formula; space group; system; method; remark; result; expt.
baylissite (K2Mg(CO3)2·4H2O); -; mobile electrons; HSE06 with spin–orbit coupling; -; "(S²σ/τ)_max at T = 300 K 3.2 ×10¹⁰ W/(m K² s); (S²σ/τ)_max at T = 600 K 9.0 ×10¹⁰ W/(m K² s); (S²σ/τ)_max at T = 900 K 15 ×10¹⁰ W/(m K² s)"; -
Cs2Ni2CoS4; Fmmm, #69; -; HSE; -; "highest Gamma-point phonon wavenumber of the calculated cell 404.2 cm^-1; maximum local spin moment 1.089 μB"; -
MgMn3CrO8; C2/m, #12; -; r2SCAN+U; -; "m*_DOS (electrons) 0.64 m_e; N_C (300 K) 1.3e+19 cm^-3; spacing of the two lowest conduction bands in the spin channel of the CBM 0.38 eV; separation between E_c↑ and E_c↓ 0.68 eV; hole eff. mass 2.1 m_e; m_h* (DOS) 1.8 m_e"; -
Gd2Co2B3C; P1, #1; at 3 GPa; HSE; -; V/N 13.3 A^3/atom; -
Immm RbO(001)/Fd-3m germanium(110); -; -; r2SCAN+rVV10; -; "W_sep 0.565 J/m2; minimum atom–atom distance between film and substrate 3.72 Å; interfacial dipole energy -3.52 eV"; -
C6H4O2NBr; P-1, #2; -; r2SCAN+rVV10; -; "energy above the ground-state hull 504 meV atom⁻¹; cohesive energy per atom 4.88 eV per atom; crystallographic density D_x 2.12 g/cm^3"; -
Pd3Zn2Al2; R-3m, #166; -; r²SCAN; -; "reflectivity for light of wavelength 450 nm 56 %; reflectivity for light of wavelength 550 nm 75 %; reflectivity for light of wavelength 633 nm 78 %; reflectivity for light of wavelength 650 nm 78 %"; -
Ga3TeSeS; -; Ga-site Al (Al_Ga) (next to 1 Ga, 1 S and 2 Te) in a sheet, 16.7% Al; GGA-PBEsol; doubtful; ionization potential (IP) 5.24 eV; -
silicon disulfide; -; two-dimensional (2D) nanosheet, two layers, parallel, S over a deeper S; r2SCAN+D3(BJ); -; theoretical band gap E_g 1.75 eV; -
Hf2Mn; I4/mmm; -; HSE; -; theoretical band gap E_g 0.00 eV; -
Pb2(VO)3(SeO3)5; Pnma; -; PBE+D3; D3 may have made this false; V/N 14.8 A^3/atom; volume = 14.74 Å³/atom (293 K, diffraction)
HgGa4As4Se; R3m, #160; -; HSE; -; theoretical band gap E_g 0.99 eV; -
LuBiO3; Pnma; -; r²SCAN; -; "shear modulus of elasticity 65.7 GPa; tensile modulus 170 GPa; Poisson's ratio 0.29; crystallographic density D_x 9.96 g/cm^3; B 136 GPa; universal anisotropic index 0.06"; -
Ba4CuAuSi6; Fmm2, #42; -; DFT-LDA; doubtful: it includes the strain energy of another functional's geometry; ΔH_f -0.55 eV per atom; -
zinc diselenite; Pbcn, #60; at 600 K; r²SCAN; -; "Λ_median of heat-carrying phonons 6.3 nm; median velocity of the phonons responsible for heat conduction 2.1 km s⁻¹; median phonon scattering time for heat-carrying modes 2.8 ps"; -
RhCuZn2; Fm-3m, #225; -; r²SCAN; -; V/N 12.9 A^3/atom; -
MnGa2PoO8; Cmmm; -; r2SCAN shifted to the HSE06 gap; -; "long-wavelength limit of the optical refractive index n_∞ 2.50; electronic dielectric constant 6.24; optical constant n at 589 nm 2.76; birefringence Δn at long wavelengths 0.234; Δn(589 nm) 0.238; photon energy hν at the 1 per micron onset of direct absorption 1.77 eV"; -
KLiSe; P4/nmm; -; r²SCAN; -; "wavenumber ν̃ of the most intense IR line 271 cm^-1; I_IR of the strongest band 354 km/mol; total intensity of the IR-active modes 589 km/mol; largest ω_LO among the polar modes 388 cm^-1"; -
DyNiSn; P-62m, #189; -; r²SCAN; -; "unscreened free-electron (Drude) plasma energy 2.89 eV; lowest bare plasma energy over all polarisations 2.42 eV; lowest plasmon energy 14.69 eV; localised surface plasmon Q factor (−ε_1/ε_2) for 633 nm light 0.01; α_s (opaque sample) 46 %; visible light transmittance of a 10 nm film 27 %"; -
Zn6AgTi7O21; R3, #146; far pair; DFT-LDA; -; "total magnetization of the cell 2 μB; maximum local spin moment 0.638 μB"; -
Ir2CoPt; R3m, #160; (11-20) surface, 6.7 Å film; r²SCAN; -; "density of states N(E) averaged over approximately E_F ± 0.2 eV 1.018 states/eV per atom; near-E_F spin polarization -14.33 %; maximum local spin moment 2.217 μB"; -
Zr5Nb; C2/m, #12; -; r²SCAN; without LO-TO splitting; highest-frequency Γ mode without LO–TO splitting 176 cm^-1; -
Ti5Pt3O; P6_3/mcm, #193; -; r²SCAN; -; resistivity × MFP, worst axis 23.9 ×10⁻¹⁶ Ω m²; -
HfTaNb; Imma, #74; -; PBEsol+DMFT; -; theoretical band gap E_g 0.00 eV; -
ilmenite FeTiO3; R-3; on the r2SCAN+U structure; r2SCANh; -; theoretical E_g^dir 1.84 eV; -
P-3m1 hafnium diselenide (0001) deposited on P-3m1 CaMg2Bi2(0001); -; -; r2SCAN+rVV10 with HSE06 band edges; -; "hole barrier from HfSe2 into CaMg2Bi2 -0.95 eV; electron barrier from CaMg2Bi2 into HfSe2 -0.52 eV"; -
C12H16Br2CuN2O3; P-1, #2; -; r2SCAN+rVV10; -; "principal EFG component V_zz at the Cu site -12.3 ×10²¹ V/m²; η_Q(Cu) 0.36; Cu quadrupolar coupling constant C_Q (absolute value) 65.2 MHz; frequency of the uppermost Cu NQR line 33.3 MHz"; -
NbRu2Zn; Fm-3m, #225; -; r²SCAN; -; "plasma energy 4.94 eV; rms band velocity at the Fermi level 4.02 ×10⁵ m/s; product of resistivity and mean free path 8.83 ×10⁻¹⁶ Ω m²"; -
L21 TmAu2In; -; -; r²SCAN; 4f levels left out; theoretical fundamental gap including spin–orbit effects 0.00 eV; -
4H-SiC with an amorphous Si0.7La0.3O1.13N0.48 overlayer; -; -; dielectric-dependent PBE0; a learned potential made the glass; theoretical E_g of the dielectric 5.76 eV; -
non-crystalline In19Zn14.5Sn7.9O58.7; -; -; r2SCAN+rVV10; a learned potential made the glass; mass density ρ_m 6.46 g/cm^3; -
Mn3Ni12Si; P4/mmm; -; r²SCAN; -; "magnetization 1.15 T; spin polarization at the Fermi level -28 %"; -